DFT results

compound & space group & system & theory & remark & result & experimental value \\
\hline
RbKPdTe2 & Imm2 & - & r2SCAN+rVV10 & - & total magnetic moment per atom 0.00 μ_B/atom & - \\
La4O4SeS & C2/m & - & PBEsol & - & transverse sound velocity v_t of the polycrystalline aggregate 2.904 km/s; Debye temperature from elastic constants 357.1 K; directional harmonic mean hole mass ⟨1/m_h*⟩⁻¹ 1.122 m₀ & - \\
lanthanum titanium cobalt sulfide La2TiCoS6 & Fm-3m & - & PBE & doubtful: it includes the strain energy of another functional's geometry & E_f -1.35 eV per atom & - \\
lead cadmium selenide PbCd2Se4 & P-3m1 & - & r2SCAN & - & total magnetic moment per atom 0.00 μ_B/atom & - \\
AlH3 & R-3c & at 20 GPa & PET-OMAD-S (machine-learned potential) & - & cell volume per atom 6.0 Å3/atom & AlH3 (Pnnm) at ambient pressure: volume = 9.52 Å³/atom (293 K, diffraction) \\
CsCl-type RuSi & Pm-3m & - & PBEsol & - & electronic DOS in a window of about ±0.2 eV centered on the Fermi energy 0.120 states/eV per atom; polarization-averaged intraband plasma energy 5.753 eV; directionally averaged resistivity–mean free path product 16.95 10⁻¹⁶ Ω m² & - \\
Hg3As2O6 & P312 & - & HSE06 & - & calculated E_g 0.00 eV & - \\
indium aluminum phosphide InAlP2 & P-4m2 & - & GW (G₀W₀@PBEsol) & - & calculated lowest direct band-gap energy E_dir 2.391 eV & In0.5Al0.5P (zincblende random alloy, F-43m): smallest direct gap = 2.6 eV (film, low-temperature optical absorption) \\
titanium indium carbide Ti2InC & P63/mmc & - & r2SCAN & - & calculated E_g 0.00 eV & band gap = 0 eV (a metal, no gap) \\
D022 NbPd3 & - & - & PET-OMAD-S (machine-learned potential) & - & B_0 209 GPa & - \\
HfTaAlC & P-6m2 & - & r2SCAN & - & cell volume per atom 15.2 Å3/atom & - \\
copper indium gallium oxide Cu4In3GaO8 & P2/m & - & LDA & - & calculated lowest direct band-gap energy E_dir 0.292 eV & - \\
intermetallic YAu8 & I4/mmm & - & r2SCAN & - & E_f -0.29 eV per atom & - \\
cesium silver copper oxide Cs2AgCuO2 & C2/m & - & r2SCAN+rVV10 & - & total magnetic moment per atom 0.00 μ_B/atom & - \\
indium gallium selenide InGa3Se4 & P3m1 & Sb dopant on a Se site (SbSe) (site 3 of 4), 25% Sb-doped, under -1% (0001) epitaxial strain & r2SCAN+D3(BJ) & - & calculated HOMO-LUMO energy gap ΔE_HL 0.000 eV & - \\
Ti2COF & P3m1 & - & r2SCAN+rVV10 & - & solar absorptance of a flat surface 63 %; Q_LSP (−ε′/ε″) at 633 nm 0.00; optical reflectivity at a wavelength of 633 nm 35 %; absolute reflectance anisotropy between polarizations at 633 nm 25 points & - \\